Computed values

compound; symmetry; case; theory; remark; result; measured
Rb2YUS4; P2/m, no. 10; -; r2SCAN+rVV10; -; "site moments (Y) 0.03 μB; site moments (U) 2.56 μB"; -
Sc2NiAu; Fm-3m; -; r2SCAN; -; "plasma frequency 6.14 eV; rms Fermi velocity 6.03 ×10⁵ m/s; resistivity times mean free path 8.18 ×10⁻¹⁶ Ω m²"; -
Zn2P2Se6; R-3; (10-17) surface; r2SCAN; -; surface energy 0.10 J/m2; -
D024 TiPd3; P63/mmc; -; vdW-DF-cx; -; volume 14.5 Å³/atom; TiPd3 (Pm-3m): volume 13.94 Å³/atom (diffraction)
PdS2/ZrS2 van der Waals heterostructure; -; -; HSE06 with r2SCAN's spin-orbit shift; -; "calculated lower sheet's gap 1.981 eV; calculated upper sheet's gap 2.214 eV"; -
ZrMnZn11; C2/m; -; r2SCAN; -; "plasma frequency 2.85 eV; rms Fermi velocity 4.37 ×10⁵ m/s; resistivity times mean free path 28.5 ×10⁻¹⁶ Ω m²; lowest plasma frequency 2.26 eV; highest plasma frequency 3.64 eV; resistivity times mean free path along best axis 18.8 ×10⁻¹⁶ Ω m²"; -
chalcopyrite MgGeAs2; -; -; r2SCAN; -; "density 4.16 g/cm³; energy above competing phases 8 meV/atom; cohesive energy 3.19 eV/atom"; -
La4Mg3Al; R-3m; -; r2SCAN; -; "plasma frequency 2.45 eV; rms Fermi velocity 2.49 ×10⁵ m/s; resistivity times mean free path 22.0 ×10⁻¹⁶ Ω m²; lowest plasma frequency 2.23 eV; highest plasma frequency 2.56 eV; resistivity times mean free path along best axis 20.4 ×10⁻¹⁶ Ω m²"; -
Ag2SnSe3; Cmc2_1, no. 36; -3% biaxial strain in the (001) plane; r2SCAN; -; volume 27.0 Å³/atom; -
CsRbNaSb; P-3m1, no. 164; -; r2SCAN+rVV10; -; mean electron effective mass 0.19 m_e; -
MnNbMoO6; P4_2nm, no. 102; -; r2SCAN+U; -; "electrons per atom (filled shells, O 2p) 4.9; band centre from the valence band top (filled shells, O 2p) -4.08 eV"; -
ErFe2Ge2; I4/mmm; -; r2SCAN; -; "colour CIELAB (L*) 74; colour CIELAB (a*) 3; colour CIELAB (b*) 6; colour CIELAB (C*) 7"; -
NaAuO; I4/mmm, no. 139; -; r2SCAN+SOC; -; "valence spin splitting 0.00 meV; valence spin splitting coefficient α 0.00 eV Å; conduction spin splitting 0.00 meV; conduction spin splitting coefficient α 0.00 eV Å"; -
YPt5Si; P4/mmm, no. 123; -; r2SCAN; -; "field gradient Vzz (Y) -1.46 ×10²¹ V/m²; field gradient's asymmetry (Y) 0.00; field gradient Vzz (Si) 0.63 ×10²¹ V/m²; field gradient's asymmetry (Si) 0.00"; -
ordered ZnGa0.75Al0.25; C2/m, no. 12; -; r2SCAN; -; "mean Bader charge (Zn) -0.16 e; mean Bader charge (Ga) -0.04 e; mean Bader charge (Al) 0.74 e"; -
ScTi2NiCu2Al3; Amm2, no. 38; -; r2SCAN; -; "electrons per atom (filled shells, Cu 3d) 9.6; band centre from the Fermi level (filled shells, Cu 3d) -3.62 eV; electrons per atom (filled shells, Al 3p) 2.6; band centre from the Fermi level (filled shells, Al 3p) -3.04 eV"; -
In2Si2S3O3; P1, no. 1; -; PET-MAD-S 1.6 (machine-learned potential); -; lowest optical phonon at the zone centre (negative if imaginary) 61.19 cm⁻¹; -
Sr3PdIrO6(110) surface; C2/c, no. 15; SrO termination above O, from the bulk band edges; r2SCAN; -; surface electron affinity 3.18 eV; -
Magnéli phase W10O29; -; -; PBEsol; -; density of states within about 0.4 eV of the Fermi level 0.117 states/eV per atom; -
SrZrAs2; R3m, no. 160; -; r2SCAN+rVV10; -; "nearest neighbours (Zr–As) 2.75 Å; nearest neighbours (Sr–As) 3.07 Å"; -
Y2GaSbO7; Imma; -; r2SCAN; -; "electron mass (along a) 0.38 m_e; electron mass (along c) 0.41 m_e; electron mass (along b) 0.42 m_e"; -
Ti2WFe5B2; P4/mbm, no. 127; -; r2SCAN; -; net magnetic moment 0.00 μB/atom; -
DyAuPb; F-43m; -; HSE06; 4f levels left out; calculated band gap 0.00 eV; -
Cr5B2P; I4/mcm, no. 140; -; r2SCAN; -; "colour CIELAB (L*) 79; colour CIELAB (a*) 0.00; colour CIELAB (b*) 3; colour CIELAB (C*) 3"; -
strontium chlorapatite (Sr5(PO4)3Cl); -; (11-20) surface; r2SCAN; -; surface energy 0.81 J/m2; -
Cu3MoO6; P1, no. 1; -; r2SCAN+U; -; bulk modulus 84 GPa; -
TaS2; Fmm2, no. 42; -; PBEsol; -; "density of states within about 0.2 eV of the Fermi level 0.771 states/eV per atom; mean Fermi velocity 2.655 10⁵ m/s"; -
Ca2Mg5As3N2; I4/mmm, no. 139; -; r2SCAN; -; "absorption of a small sphere in water (400 to 700 nm) 2.5 μm²/μm³; absorption of a small sphere in water (700 to 1350 nm) 13 μm²/μm³"; -
BaCaHfZrO6; F-43m, no. 216; -; r2SCAN; -; "field gradient Vzz (Ba) 0.00 ×10²¹ V/m²; field gradient Vzz (Ca) 0.00 ×10²¹ V/m²; field gradient Vzz (Hf) 0.00 ×10²¹ V/m²; field gradient Vzz (Zr) 0.00 ×10²¹ V/m²; field gradient Vzz (O) 2.13 ×10²¹ V/m²; field gradient's asymmetry (O) 0.64"; -
α-CaF2(111) covered by face-centered cubic Al(111), lattice match 2; -; -; r2SCAN+rVV10; this method failed a lab check: work of separation; work of separation 0.348 J/m²; -
SrAu3Ga; P6_3/mmc, no. 194; -; r2SCAN; -; states at Fermi level with spin-orbit coupling 0.33 per eV per atom; -
AgAl3V2O10; R-3m, no. 166; -; r2SCAN+rVV10, with faces that a learned potential relaxed and DFT didn't; -; formation energy of a 5 nm particle, from slabs that a learned potential relaxed and DFT didn't -2.553 eV per atom; -